ZnSc3C4 (Immm) / r2SCAN meta-GGA / partial DOS of Sc 3d states at E_F per eV and Sc atom: 0.29 / partial DOS of Zn 3d states at E_F per eV and Zn atom: 0.023 / partial DOS of C 2p states at E_F per eV and C atom: 0.22
CrAlSe3 (Pnma), calculated at 300 K / r2SCAN meta-GGA / third-order force as a percentage of the second-order force for classical thermal displacements: 16 / percent 4-phonon contribution to τ⁻¹ of heat-carrying phonons: 5 / coherence contribution to lattice thermal conductivity in percent: 1
InMgKP2 (C2/m) / r²SCAN+rVV10 / electron DOS effective mass: 0.24 m0 / effective density of states in the conduction band at 300 K: 3e+18 cm⁻³ / splitting between the lowest and second-lowest conduction bands: 0.92 eV / effective hole mass: 1.1 m0 / hole density-of-states effective mass: 3.1 m0 / valence-band effective DOS at 300 K: 1.4e+20 cm⁻³
IrNb3 (Pm-3n) / BLYP / formation enthalpy: -0.44 eV/atom
Ca2Sb2O8 (P-1) / r2SCAN meta-GGA / elastic stiffness C24: -1.3 GPa / elastic stiffness C25: 5.5 GPa / elastic stiffness C26: -13.9 GPa / elastic stiffness C34: 3.3 GPa / elastic stiffness C35: 13.1 GPa / elastic stiffness C36: 6.3 GPa
VWMo4 (Cmmm) / r2SCAN meta-GGA / number of 3d electrons per vanadium atom in filled states: 3.8 / occupied V 3d band centre relative to E_F: -1.95 eV / number of 5d electrons per tungsten atom in filled states: 4.8 / occupied W 5d band centre relative to E_F: -2.96 eV / number of 4d electrons per molybdenum atom in filled states: 5.2 / occupied Mo 4d band centre relative to E_F: -2.76 eV
Hg3CdS2Te2 (R3m) / Stillinger-Weber (force field) / lowest zone-centre optic mode frequency (negative when imaginary): 32.26 cm⁻¹
CoScSb (P-62m) / r2SCAN meta-GGA / DOS at E_F with SOC: 0.18 per eV per atom
chalcopyrite MgSiP2 / r²SCAN-L / volume: 20.6 Å3/atom; vs experiment: volume 20.65 Å³/atom (diffraction)
CuCaKCl4 (P2_1/m) / r²SCAN+rVV10 / distance to the convex hull: 44 meV/atom / atomisation energy per atom: 3.81 eV/atom / D_calc: 2.78 g/cm³
Rb2Pd3S4 (Fddd), at 300 K / r2SCAN meta-GGA / κ-weighted median phonon group velocity for transport along the most conductive direction: 1.5 km/s / κ-weighted median phonon lifetime for transport along the most conductive direction: 4.9 ps
monolayer MoSSe (S side down) on Au(111) / r²SCAN+rVV10 / work per unit area to rigidly separate the interface: 0.634 J/m2 / interlayer distance: 2.848 angstrom / work function Φ of the contact: 5.354 eV / vacuum level shift on adding the 2D layer: -1.198 eV
Sr6ScAlB6O18 (R-3), point defect V_O, Wyckoff position 18f (0.01, 0.26, 0.19), at the chemical potential limit most favorable to the defect / r²SCAN with HSE06 band edges / defect formation energy of the +2 charge state for E_F at the valence band edge: -5.52 eV / defect formation energy of the +1 charge state for E_F at the valence band edge: -1.36 eV / defect formation energy of the 0 charge state for E_F at the valence band edge: 2.10 eV / defect formation energy of the -1 charge state for E_F at the valence band edge: 8.10 eV / defect formation energy of the -2 charge state for E_F at the valence band edge: 14.56 eV
Mn12Lu2P7 (P-6), (10-10) face / r2SCAN meta-GGA / E_surf: 1.59 J/m2
cuprite (Cu2O), Na_Cu–V_Cu complex / HSE06 hybrid DFT / binding energy of the complex (Na_Cu (q = 0) + V_Cu (q = -1) → (Na_Cu-V_Cu) (q = -1), > 0 is attractive): 0.89 eV
Au4Nb (I4/mmm), (001) face, 10.2 Å thick film / HSEsol / D(E) averaged from about 0.2 eV below to about 0.2 eV above E_F: 0.330 states/eV per atom